Simulation summary

According to r²SCAN, AgSb₅O₁₃ [Cmcm] has an elastic constant C11 of 340 GPa, an elastic constant C12 of 48.4 GPa, an elastic constant C13 of 49.2 GPa, an elastic constant C22 of 263 GPa, an elastic constant C23 of 93.6 GPa and an elastic constant C33 of 225 GPa.
At the MACE-MPA-0 (machine-learned potential) level, BaAgNiAl₅ [C2/m] shows a bulk modulus of 71 GPa.
According to PET-OMat-S (machine-learned potential), RhPdCu₆ [P4/mmm] has a volume per atom of 12.6 Å³ per atom.
At the HSE level, MnAlF₅ [Cmcm] shows a theoretical E_g of 6.07 eV.
According to HSE06 + spin-orbit coupling, free carriers (electrons) in SD-Li₂PO₂N has a max. power factor/τ (Seebeck magnitude ≥ 100 μV/K, T = 300 K) of 3.2 ×10¹⁰ W/(m K² s) and a max. power factor/τ (Seebeck magnitude ≥ 100 μV/K, T = 600 K) of 8.8 ×10¹⁰ W/(m K² s).
According to r²SCAN, Ti₃Si [Pm3̄m] has a reflectance dip wavelength of 650 nm and a reflectivity at the dip wavelength of 49 %.
Experiment gives Cs2ZnGe3Te8 (P212121) a = 8.134, b = 13.114, c = 18.826 Å (293 K, diffraction, on the paper's own axes). According to optB88-vdW, Cs₂ZnGe₃Te₈ [P2₁2₁2₁] has a lattice parameter along the a axis of 8.225 Å, a b lattice parameter of 13.170 Å and a lattice parameter c of 18.971 Å.
Experiment gives Cr2O3 (R-3c) a refractive index of 2.5 (trigonal, in the basal plane) and a refractive index of 2.5 (corundum, at 589 nm, along c). At the r2SCAN+U shifted to the HSE06 gap level, corundum-type chromic oxide shows a refractive index for 589 nm light polarised normal to the c axis of 2.32 and a refractive index at 589 nm for light polarized along c of 2.35.
At the r2SCAN + spin-orbit coupling level, TaNiP [Pnma] (remark: The undoped crystal's own electrons and holes change the coefficient by 10 μV/K or more up to 10²¹ per cm³ at 300 K, up to 10²¹ at 600 K and up to 10²¹ at 900 K, and the second set's often at heavier doping and lower temperature too. Those values hang on the overlap, and on giving electrons and holes the same relaxation time. r2SCAN can close a real gap. HSE06 gives these bands no gap) shows an intrinsic σ/τ at room temperature of 59 ×10¹⁸ per Ω m s, an intrinsic σ/τ at 600 K of 75 ×10¹⁸ per Ω m s and an intrinsic σ/τ at 900 K of 94 ×10¹⁸ per Ω m s.
According to r²SCAN, Ba2MgMoO6 [Fm-3m] has a rate of change of the band gap with pressure of 8.6 meV/GPa, a theoretical bandgap volume deformation potential α_V of -1.15 eV, a theoretical direct-gap volume deformation potential a_V of -1.19 eV and a bulk modulus of 134 GPa.
According to r²SCAN, LaZn₂Ga [Amm2] has a bulk modulus of 68 GPa.
At the r2SCAN+rVV10 level, C₈H₁₄INO₂Si [P2₁] shows a bulk modulus of 11 GPa.
As measured, GaAlO3 (alloy, R-3c) has a band gap of 6.45 eV (film, XPS energy-loss onset). According to LDA (VWN), GaAlO3 [R3m] (at 1.5 GPa) has a theoretical direct gap E_g,dir of 2.606 eV.
According to r²SCAN, Ta₆PdPt [Pm3̄] has a Voigt–Reuss–Hill shear modulus of 101.3 GPa, an E_Hill of 265.2 GPa, a mixing enthalpy with respect to Pm3̄n Ta₃Pt and Pm3̄n Ta₃Pd of -1.957 meV atom⁻¹, a ν_VRH of 0.308, a longitudinal sound velocity v_l (polycrystalline) of 4.685 km/s and a v_t (polycrystal) of 2.465 km/s.
At the r²SCAN level, Sr₃In₄Ga₂ [C2/m] shows a number of 5s electrons per indium atom in filled states of 1.2, an occupied In 5s band centre relative to E_F of -5.83 eV, a number of 5p electrons per indium atom in filled states of 2.5, an occupied In 5p band centre relative to E_F of -2.27 eV, a number of 4s electrons per gallium atom in filled states of 1.2 and an occupied Ga 4s band centre relative to E_F of -6.45 eV.
According to r2SCAN+rVV10, GdYO2Br2 [P4mm] has a mean atomic spin moment of gadolinium including its induced spin density of 7 Bohr magnetons.
At the r2SCAN+rVV10 level, I4₁/amd titanium dioxide (112)/I4/mmm strontium orthotitanate (001) shows a work of interfacial separation of 0.845 J m⁻², a minimum distance across the interface d_min of 2.43 Å and a potential step due to the interface dipole of 1.81 eV.
At the r²SCAN level, dicopper trioxide [Cmmm] shows an rms vibrational amplitude of copper along a single axis at T = 0 K of 0.038 Å and an rms vibrational amplitude of oxygen along a single axis at T = 0 K of 0.056 Å.
At the HISS level, CeSnO4 [P4/mmm] shows a lowest ω_opt(Γ) (< 0 if imaginary) of -270.5 cm-1.
According to r²SCAN, Ta₅Mo₄Mn [P4/mmm] has an a-axis resistivity at room temperature of 4.9 micro-ohm cm and an electrical resistivity along the c axis at room temperature of 7.4 micro-ohm cm.
According to r²SCAN, ZnSn2O5 [Cmcm] has a volume per atom of 13.1 Å³ per atom.
According to r²SCAN, Mg₂Rh₃As [R3̄m] has an elastic constant C11 of 241 GPa, an elastic constant C12 of 93.4 GPa, an elastic constant C13 of 108 GPa, an elastic constant C33 of 283 GPa, an elastic constant C44 of 54.6 GPa and an elastic constant C14 of 17.1 GPa.
According to SevenNet-0 (machine-learned potential), SrAu₂Ga [R3̄m] has an E_form of -0.64 eV atom⁻¹.
According to optB88-vdW, VRh3 [Pm-3m] (+2.4% uniaxial strain along [001]) has a theoretical E_g of 0.00 eV.